Computed values

Within r2SCAN, YZnGa (P63/mmc) is found to have a width of hyperbolic range of 0.06 eV and a mean interband ε2 from 800 to 2500 nm of 35.
As measured, Ni (Fm-3m) has a Debye temperature of 477 K (compiled low-temperature limit). Ni (Fm-3m) was studied in PBEsol, where its elastic Debye temperature equals 514.9 K.
Within r2SCAN shifted to the HSE06 gap, rhombohedral Cs2KNp3O12 (cesium potassium neptunium oxide) (R-3m) is found to have a refractive index at 589 nm (across c) of 2.25 and a refractive index at 589 nm (along c) of 2.01.
monoclinic strontium bromate (Cc) was studied in r2SCAN, where its mean Bader basin volume (Sr) equals 16.9 Å³, its mean Bader basin volume (Br) equals 15.2 Å³ and its mean Bader basin volume (O) equals 16.0 Å³.
orthorhombic Sc3Te (scandium telluride) (Cmcm) was studied in r2SCAN+rVV10, where its elongation of the equilibrium shape equals 1.04, its flatness of the equilibrium shape equals 1.073, its share of the equilibrium shape on its main form of face equals 36 %, its mean surface energy of the equilibrium shape equals 1.15 J/m², its formation energy of a 5 nm particle equals -0.485 eV per atom and its sphericity of the equilibrium shape equals 0.95.
orthorhombic lanthanum trifluoride (Pnma) was studied in r2SCAN, where its electrons per atom (filled shells, La 5d) equals 0.9, its band centre from the valence band top (filled shells, La 5d) equals -1.96 eV, its electrons per atom (filled shells, La 4f) equals 0.2, its band centre from the valence band top (filled shells, La 4f) equals -1.24 eV, its electrons per atom (filled shells, F 2p) equals 5.5 and its band centre from the valence band top (filled shells, F 2p) equals -1.15 eV.
cubic IrPdCuGa intermetallic (F-43m) was studied in r2SCAN, where its states at Fermi level with spin-orbit coupling equals 0.33 per eV per atom.
A (110)-oriented surface of tetragonal Zr2TiNbN4 (zirconium titanium niobium nitride) (P4mm) (6.7 Å thick film) was studied in MACE-MPA-0 (machine-learned potential), where its surface energy equals 1.3 J/m².